Computed values

r²SCAN+rVV10 run on DyEr₂Li₃Te₆ (No. 12) finished: mean atomic volume = 27.9 Å3/atom
N12 run on weberite-type La3TaO7 (Cmcm) finished: mean atomic volume = 14.6 Å3/atom
DFT-HSE06 run on InY₂ (No. 194) finished: mean atomic volume = 28.6 Å3/atom; vs measured: volume = 28.26 Å³/atom (diffraction)
PET-OMAD-S (machine-learned potential) run on HfS₈Sn₂Ti (No. 12) finished: mean atomic volume = 21.8 Å3/atom
DFT-HSE06 run on CuS (No. 186) finished: mean atomic volume = 17.5 Å3/atom; vs measured: CuS (P63/mmc): volume = 16.82 Å³/atom (55 K, diffraction)
DFT-r2SCAN run on AsCdP (No. 33) finished: mean atomic volume = 25.5 Å3/atom
DFT-r2SCAN run on BaLa₂O₅Pd (No. 127) finished: mean atomic volume = 15.7 Å3/atom
HSE06+D3 run on B₂Nd₃Ni₁₃ (No. 191) finished: mean atomic volume = 12.6 Å3/atom; vs measured: volume = 13.14 Å³/atom (diffraction)